First-principles data

crystal & space group & case & functional & remark & result & measured \\
\hline
hexagonal Sr₅Sb₃H & P6₃/mcm & - & GGA-PBE & - & volume 31.9 Å³/atom & - \\
trigonal ordered ZnS₀.₅Te₀.₅ & P3m1 & biaxial ε∥ = +2%, (0001) plane & GGA-PBEsol & - & transverse speed of sound in a polycrystal 2.266 km/s; elastic Debye temperature 260.6 K & - \\
CsCl-type MgPd & - & biaxial ε∥ = -1%, (001) plane & RPBE & - & volume 16.8 Å³/atom & unstrained MgPd (Pm-3m): volume = 15.78 Å³/atom (diffraction) \\
monoclinic lithium lanthanum vanadium oxide LiLa₂VO₆ & C2 & - & r²SCAN & - & energy of formation -3.21 eV/atom & - \\
monoclinic lithium copper oxide LiCuO₂ & P2₁/c & - & r²SCAN+rVV10 & - & net moment 0.00 μB/atom & - \\
zinc blende AlAs & - & uniaxial [111] strain of -2% & TASK & - & mean electron mass 0.31 m_e & unstrained AlAs (zincblende, F-43m): electron mass = 0.35 m_e (300 K) \\
monoclinic Li₂BaSi₂N₄ & P2/m & - & HSE & - & energy of formation -1.00 eV/atom & - \\
tetragonal intermetallic LaRu₄Ir₄Ga₈ & I4/mmm & - & r²SCAN & - & energy of formation -0.50 eV/atom & - \\
rutile-type RhO₂ & - & - & GGA-PBE & - & volume 10.7 Å³/atom & - \\
B1 NaCl & - & uniaxial [110] strain of +1.6% & PW91 & - & calculated smallest direct gap 5.134 eV & unstrained NaCl (Fm-3m): band gap = 8.97 eV \\
tetragonal intermetallic ZrPd₂ & I4/mmm & - & r²SCAN & - & bulk modulus 162 GPa & - \\
Hf3WAl2C2 & P3m1 & - & r²SCAN & - & lowest optical phonon at the zone centre (negative if imaginary) 58.47 cm⁻¹ & - \\
triclinic Ca₃Al₂Te₂O₁₂ & P1 & - & HSE & - & calculated band gap 4.14 eV & - \\
monoclinic Zn₁₂Sb₂S₁₅ & Cm & - & r²SCAN+rVV10 & - & net moment 0.00 μB/atom & - \\
cubic intermetallic NbW₃ & Pm-3m & - & PET-OMAD-S (machine-learned potential) & without LO-TO splitting & top optical phonon 238 cm-1 & - \\
monoclinic Li₅(HF₂)F₄ & C2 & - & HSE & - & calculated band gap 10.19 eV & - \\